Computed values

Crystal  Space group  Case  Functional  Remark  Result  observed
omega-phase Ti  -  +0.5% uniaxial strain along [1-100]  GFN1-xTB (tight binding)  -  energy relative to the unstrained cell 0.367 meV/atom; uniaxial stress, positive in tension 0.777 GPa  -
FeTi  Pm-3m, #221  -  DFT-LDA  -  volume 12.0 Å³/atom  volume = 13.18 Å³/atom (diffraction)
pabstite (SnBaSi3O9)  -  -  DD-r2SCANH with spin-orbit coupling  -  excess of the least direct gap over the band gap by DD-r2SCANH 0.23 eV  -
ScMgSi  P-62m  -  r2SCAN meta-GGA  -  formation energy -0.48 eV/atom  -
La2GeSiTe  R3m  -  r2SCAN+rVV10  -  net magnetic moment 0.00 μB/atom  -
Li2PtS2  Immm  -  r2SCAN+rVV10  -  density 5.04 g/cm³; cohesive energy 4.08 eV/atom  -
rock-salt ZrB  Fm-3m  -  GGA-PBE  -  density of states within about 0.2 eV of the Fermi level 0.591 states/eV per atom; mean Fermi velocity 6.387 10⁵ m/s  -
Mg-doped CuAlO2 (10^19.85 cm⁻³) grown at 1100 °C with an anion share of 1 and a Cu share of 0  -  -  VASP (PBEsol)  -  acceptor level 0.541 eV  -
YLu3O6  P21/m, #11  -  r2SCAN+rVV10  -  density 9.81 g/cm³; energy above competing phases 77 meV/atom; cohesive energy 7.36 eV/atom  -
SrScS2  R-3m  -  r2SCAN meta-GGA  -  formation energy -2.21 eV/atom  -
PdNiSi4  R-3m  -  PET-OMat-S (machine-learned potential)  -  volume 14.8 Å³/atom  -
B3 AlP  -  -4.5% biaxial strain in the (001) plane  PBEsol on HSE06 bands+SOC  -  electron mobility at 300 K (mean over directions) 617.2 cm²/(V s); electron mobility at 300 K (in the strained plane, on average) 546.3 cm²/(V s); electron mobility at 300 K (normal to the strained plane) 758.8 cm²/(V s); hole mobility at 300 K (mean over directions) 150.6 cm²/(V s); hole mobility at 300 K (in the strained plane, on average) 163.5 cm²/(V s); hole mobility at 300 K (normal to the strained plane) 124.8 cm²/(V s)  unstrained AlP (F-43m): electron mobility = 80 cm²/(V s) (295 K, Hall mobility)
NbOCl2  P21/c  gap: HSE06, wavelength: 589, thickness: 500  r2SCAN+rVV10  -  calculated Kane energy of the transition across the least direct gap 0.00 eV  -
rhombohedral TiBaO3  -  -  GGA-PBEsol  without LO-TO splitting  highest zone-center phonon frequency 517 cm-1  highest zone-centre phonon = 522 cm⁻¹ (single crystal, Raman scattering)
HgIn2SeS3  R-3m  -  r2SCAN+rVV10  -  net magnetic moment 0.00 μB/atom  -
Al2Ni2Mg3O8  C2/m, #12  -  r2SCAN+U  -  density 4.43 g/cm³; energy above competing phases 64 meV/atom  -
CuSeS  Pmn21, #31  -  r2SCAN meta-GGA  -  net magnetic moment 0.00 μB/atom  -
alpha-LiAlO2  R-3m  -  r2SCAN meta-GGA  -  volume 8.0 Å³/atom  LiAlO2 (P41212): volume = 10.43 Å³/atom (345 K, diffraction)
Fe4K2O7  P-31m, #162  -  r2SCAN+U+rVV10  -  largest atomic moment 3.98 μB; magnetisation 0.00 T; lead of parallel spins over the best other order -275 meV per magnetic atom  -
CdRbGeAs2  P-1, #2  -  r2SCAN meta-GGA  -  formation energy -0.41 eV/atom  -
Hf2InB2  P-6m2  -  r2SCAN+rVV10  -  net magnetic moment 0.00 μB/atom  -
FeZn2O3  I-4m2, #119  -  r2SCAN+U  -  density 5.40 g/cm³; energy above competing phases 36 meV/atom  -
HfCu2P2  P-3m1  -  r2SCAN meta-GGA  -  plasma energy in r2SCAN 2.58 eV; phonon-limited resistivity at 77 K by Ziman's formula in r2SCAN 3.52 μΩ cm; rise of the phonon-limited resistivity with temperature at 300 K in r2SCAN 0.38 % per K; Drude lifetime of the electrons at 300 K in r2SCAN 29.2 fs; ratio of the highest to the lowest resistivity by direction in r2SCAN 1.55; phonon-limited resistivity at 300 K along the best direction in r2SCAN 19.14 μΩ cm  -
AuNaRb2O2  I4/mmm, #139  -  r2SCAN meta-GGA  -  density 4.98 g/cm³; cohesive energy 3.01 eV/atom  -
BiI3O9  R-3, #148  -  r2SCAN+rVV10  without LO-TO splitting  highest zone-center phonon frequency 795 cm-1  -
NiPdPt2Fe2  Cm, #8  +3.6% uniaxial strain along [100], other dimensions held  PET-OMat-S (machine-learned potential)  -  energy relative to the unstrained cell 4.410 meV/atom; uniaxial stress, positive in tension 1.131 GPa  -
Rh3YB2  P6/mmm, #191  -  r2SCAN meta-GGA  -  density 8.87 g/cm³; energy above competing phases -1 meV/atom; cohesive energy 6.24 eV/atom; states at Fermi level 0.37 per eV per atom  -
WHgCa2O6  P21/c, #14  -  r2SCAN+rVV10  -  volume 12.9 Å³/atom  -
Re2C  P63/mmc, #194  -  r2SCAN meta-GGA  -  net magnetic moment 0.00 μB/atom  -
Li4BeN2  Immm  -  r2SCAN meta-GGA  -  density 1.34 g/cm³; energy above competing phases 49 meV/atom; cohesive energy 3.46 eV/atom  -
omega-Zr  -  -  SevenNet-l3i5 (machine-learned potential)  without LO-TO splitting  highest zone-center phonon frequency 163 cm-1  -
MnCdSi2O6  C2, #5  -  r2SCAN+U  -  volume 12.0 Å³/atom  -